First-principles data

Within r2SCAN meta-GGA, YSc2Pt (space group Immm) is found to have a nearest-neighbour Sc–Pt distance of 2.75 Å and a nearest-neighbour Y–Pt distance of 3.06 Å.
Within r2SCAN+rVV10, BaHfN2 (space group P4/nmm) is found to have a bulk modulus K of 116 GPa.
Within r2SCAN meta-GGA, BaRhIrGa2 (space group P4/nmm) is found to have a spectral position of the reflectivity minimum of 610 nm and a dip reflectance of 53 %.
Within r2SCAN+U+rVV10, In2VCl2F2 (space group C2/m) is found to have a calculated Eg (1L) of 1.68 eV and a calculated minimum direct band gap of the monolayer of 1.73 eV.
Within CCSD(T) embedded in RPA+, H_i diffusion in molybdenum disulphide (bulk 2H, -1 charge state) (remark: The program warned of gap_may_close; this method missed its lab check) is found to have a migration barrier in the (0 0 1) plane of 0.36 eV.
Within r2SCAN meta-GGA, Ag3Al5 (space group Cm) is found to have a L* (CIELAB colour) of 91, a CIELAB a* of 1, a b* value of -1 and a chroma (C*ab) of 1.
manganese tetrathiomolybdate (space group Cmm2) was studied in r2SCAN+rVV10 (remark: elastically unstable), where its 11 component of the elastic stiffness tensor in Voigt notation equals 182 GPa, its 12 component of the elastic stiffness tensor in Voigt notation equals 19.2 GPa, its 13 component of the elastic stiffness tensor in Voigt notation equals 27.3 GPa, its 22 component of the elastic stiffness tensor in Voigt notation equals 42.2 GPa, its 23 component of the elastic stiffness tensor in Voigt notation equals 9.5 GPa and its 33 component of the elastic stiffness tensor in Voigt notation equals 154 GPa.
SrCaPt8B2 (space group P6/mmm) was studied in r2SCAN meta-GGA, where its interband ε2 at 3 eV equals 13 and its interband ε2 at 5 eV equals 4.6.
Within HSE06 hybrid DFT, CmSI (space group R-3m) is found to have a calculated minimum direct energy gap of 3.48 eV and a calculated Eg (with SOC) of 3.14 eV.
LiSiB (space group F-43m) was studied in r2SCAN meta-GGA, where its net spin moment equals 0.0 μB per atom.
Within r2SCAN meta-GGA, Ba2AgGa7 (space group P-4m2) is found to have a mean net atomic charge of Ba from Bader analysis of 1.22 e, a mean net atomic charge of Ag from Bader analysis of -0.48 e and a mean net atomic charge of Ga from Bader analysis of -0.28 e.
Within HSE06 hybrid DFT, Hf3WN4 (space group Cmmm) is found to have an atomic volume of 11 Å3/atom.
Within r2SCAN meta-GGA, the (11-21) surface of GdIr3B2 (space group P6/mmm) is found to have an Ead of H using r²SCAN of -0.97 eV, a r²SCAN adsorption energy of CO of -2.537 eV and a ΔE(H*) − ΔE(CO*) computed with r2SCAN of 1.56 eV.
Within r2SCAN+U, scheelite-type sodium cerium molybdate (space group I-4) is found to have a spontaneous magnetization of 0.071 T.
Within r2SCAN+rVV10, SrHf4Te8 (space group C2/m) is found to have a 5d orbital population per Hf atom (occupied states) of 2.9, a 5s orbital population per Te atom (occupied states) of 1.8, an occupied Te 5s band center relative to the Fermi level of -11.80 eV, a 5p orbital population per Te atom (occupied states) of 4.5 and an occupied Te 5p band center relative to the Fermi level of -3.40 eV.
KSmSe4 (space group P4/nbm) was studied in HSE06 hybrid DFT (remark: 4f levels left out), where its calculated VBM–CBM gap equals 1.3 eV.
Cu2Sb (space group P4/nmm) was studied in r2SCAN meta-GGA, where its vibrational free energy at 50 K equals 22 meV atom⁻¹, its vibrational free energy at 100 K equals 17 meV atom⁻¹, its vibrational free energy at 200 K equals -8 meV atom⁻¹, its vibrational free energy at 298 K equals -44 meV atom⁻¹, its vibrational free energy at 600 K equals -199 meV atom⁻¹ and its vibrational free energy at 1000 K equals -465 meV atom⁻¹.
murdochite-type Ni6MnO8 (at a temperature of 300 K) was studied in r2SCAN+U, where its phonon frequency below which 50% of the heat is carried for a grain size of 100 nm equals 105 cm^-1 and its phonon frequency below which 90% of the heat is carried for a grain size of 100 nm equals 260 cm^-1.
Within HSE06+D3, Sn6H16O4P2 (space group P-1) (+0.75% biaxial strain in the (100) plane) is found to have a distance from tin to the furthest atom in its first coordination sphere of 1.713 Å and a perpendicular strain ε⊥ along the (100) normal of -1.057 %.
When Li0.5Nd0.5TiO3 (alloy) is measured, the static permittivity is 82 (ceramic, microwave frequency). LiNdTi2O6 (space group Pmc2_1) was studied in r2SCAN meta-GGA, where its static relative permittivity equals 35.
The (001) surface of WMoIrAg (space group Pmma) (9.8-Å-thick slab) was studied in DFT (PBEsol), where its surface energy equals 3.0 J/m2.
The (001) surface of C6H8Cl2O4Pb2 (space group P2_1/c) (Cl (out of HOCl) termination above PbH (out of PbHCO), half a layer of H, HCl (out of HOCl), O (out of HOCl), half a layer of H, CO (out of PbHCO), C, C, C, C, PbHCO, 2 H, HOCl, HO (out of HOCl) and 2 H) was studied in r2SCAN+rVV10, where its surface energy equals 0.4 J/m2.
WMo6Be6B8 (space group P63/m) (pH: 7) was studied in a Pourbaix diagram (r2SCAN, with tabulated energies of ions and oxides), where its ΔG_pbx (pH 7, 0 V) equals 2.01 eV per atom, its proportion of atoms other than O and H forming aqueous or gaseous species at 0 V and pH 7 equals 29 % and its volume of O-bearing solid corrosion products normalized to the volume of material consumed (pH 7, 0 V) equals 2.4.
Within r2SCAN+rVV10, RbBiSiTe4 (space group P2_1/m) is found to have a distance to the convex hull of 46 meV atom⁻¹, a cohesive energy (E_coh) of 3.04 eV per atom, a theoretical density of 5.45 g/cc and a ΔHf (incl. SOC) of -0.401 eV per atom.